DFT results

compound  space group  system  theory  remark  result  measured
Ag6O6Se  R-3, #148  in the Ag6TeO6 lattice  EV93  doubtful: the gap is so narrow that the bands may be crossed or inverted  calculated band gap 0.03 eV  -
Ag4AlSn3Sr2  P-4m2, #115  -  r²SCAN  -  average Sr Bader charge 1.41 e; average Ag Bader charge -0.70 e; average Al Bader charge 0.69 e; average Sn Bader charge -0.23 e  -
AsPtTa  Pnma, #62  (101) surface plane  GGA-PBEsol  -  γ_surf 1.11 J/m^2  -
AuGeRh2  P4/mmm, #123  -  r²SCAN  -  shear modulus 60.0 GPa; modulus of elasticity in tension 163 GPa; negative ratio of transverse to axial strain 0.36; volumetric mass density 13.4 g/cm3; K 195 GPa; A^U 0.11  -
PdPt2Sr6  P-31m, #162  -  r²SCAN  -  DOS at E_F with SOC 0.49 per eV per atom  -
Y2Ni2Ga  Immm  (001) surface, ending in Y over Ni2Ga  r²SCAN  -  work function φ 2.40 eV  -
O3SeSnSr2  Ama2, #40  -  MACE-MPA-0 (machine-learned potential)  -  lowest optical-branch frequency at the BZ center (negative for an imaginary mode) -49.68 cm⁻¹  -
RbMnPS4  I4/mcm  -  r2SCAN+rVV10  -  electron band mass 1.40 m_0  -
Ba4Ge4MnZn3  I-42m, #121  -  r²SCAN  -  lowest optical-branch frequency at the BZ center (negative for an imaginary mode) 63.54 cm⁻¹  -
AlCu2Pt2  R-3m, #166  neutral Al vacancy defect, 35-site supercell, all Δμ = 0 relative to the elemental phases  r²SCAN  -  defect formation energy 1.08 eV  -
Ni2Sb3As  Pm  -  r²SCAN  -  g(E_F) 0.40 per eV per atom  -
F2O4Pb2S  C2/c, #15  -  r2SCAN+rVV10  -  compression modulus 77 GPa  -
Ge2Ni8Si  C2/m, #12  -  r²SCAN  -  real dielectric function ε_1(633 nm) -5.9; Im(ε) at 633 nm 15  -
cubic RaF2(110)/cubic BeSe(110) heterointerface  -  -  r2SCAN+rVV10 with HSE06 band edges  -  valence band lineup (RaF2 measured from BeSe) -1.59 eV; conduction band lineup (RaF2 measured from BeSe) 2.88 eV  -
NaCl-type InTe  -  -  r²SCAN  -  atomic volume 30.0 Å³/atom  volume 29.22 Å³/atom (diffraction)
SeTe3W2  P2/m, #10  freestanding sheet, 2 ML  r²SCAN  -  hole effective mass m_h* harmonically averaged over directions 2.101 m_0  -
Ti3W  Amm2  -  r²SCAN  -  calculated band gap 0.00 eV  -
NaLiTiTeO6  R3  -  GGA-PBEsol  -  average high-frequency dielectric constant 3.947; long-wavelength refractive index n_∞ averaged over polarisation directions 1.987; extraordinary minus ordinary refractive index -0.411  -
Sc3Ir2Zn3  P-62m  -  r²SCAN  -  volume-specific absorption cross-section σ_abs/V of a small sphere in H₂O (400–700 nm) 18 μm²/μm³; volume-specific absorption cross-section σ_abs/V of a small sphere in H₂O (700–1350 nm) 3.9 μm²/μm³  -
Bi2NiU  P4/nmm, #129  -  r²SCAN  not the ground state; doubtful  atomic volume 24.3 Å³/atom  -
wurtzite-stannite Cu2MgS4Si  -  N dopant on a S site, site 2a: 0 0.7 0.34  r2SCAN with HSE06 band edges  further charges may be stable  E_ZPL (electron capture, initial charge 0) 2.30 eV; Franck–Condon relaxation energy on electron trapping by the 0 charge state 0.21 eV; ⟨ħω⟩ (e⁻ capture, initial q = 0) 55 meV; configuration-coordinate crossing-point barrier for electron capture by the 0 charge state 5.17 eV; vertical emission energy for radiative electron capture by the 0 state 2.09 eV; photoluminescence linewidth at 300 K for recombination of a conduction-band electron with the defect in charge state 0 0.29 eV  -
Ni2RhTi  P4/mmm, #123  -  r²SCAN  -  ρλ figure of merit along the worst transport axis 16.9 ×10⁻¹⁶ Ω m²; degree of transport spin polarisation -31 %  -
LiO3Ta  Cmcm, #63  holes  r2SCAN + SOC  -  Seebeck coefficient S at T = 600 K and doping concentration 1e+18 cm⁻³ 773 μV K⁻¹; Seebeck coefficient S at T = 600 K and doping concentration 1e+19 cm⁻³ 575 μV K⁻¹; Seebeck coefficient S at T = 600 K and doping concentration 1e+20 cm⁻³ 378 μV K⁻¹; Seebeck coefficient S at T = 600 K and doping concentration 1e+21 cm⁻³ 196 μV K⁻¹  -
UZr5C6  C2/m  -  r2SCAN, harmonic  -  highest r2SCAN phonon frequency 626 cm⁻¹; softest cell-doubling zone-boundary phonon in r2SCAN (imaginary frequencies given as negative) 110 cm⁻¹; first phonon band gap edge ratio from r2SCAN (upper/lower, 1 when there is no gap) 1.41; r2SCAN harmonic volumetric specific heat at 298 K 2.401 MJ/(m³·K)  -